Reported measurements

composition	unit cell volume (lab-measured)
ThPd3 (TiNi3 type, P63/mmc, 16 atoms per cell)	291.8 Å³, or 18.24 Å³ per atom
AgPt3 (γ, L1_2 (AuCu3 type), Pm-3m, Z = 1, composition approximate)	58.41 Å³, or 14.60 Å³ per atom
MnH12C4O8 (P-1, Z = 1, 293 K, diffraction)	215 Å³, or 8.60 Å³ per atom
Ba2Tl7Au (Pnma, Z = 4, diffraction)	1189 Å³, or 29.73 Å³ per atom
Ba2ThS6 (P42/nmc, 18 atoms per cell, 100 K, diffraction)	480.2 Å³, or 26.68 Å³ per atom
CdIn2Se4 (tP7 defect sphalerite superstructure, P-42m, Z = 1)	197.1 Å³, or 28.16 Å³ per atom
Ga4Na (Al4Ba type, I4/mmm, 10 atoms per cell)	199.6 Å³, or 19.96 Å³ per atom
Sr(ZnSb)2 (P-3m1, 5 atoms per cell, polycrystal, powder X-ray diffraction)	135.3 Å³, or 27.06 Å³ per atom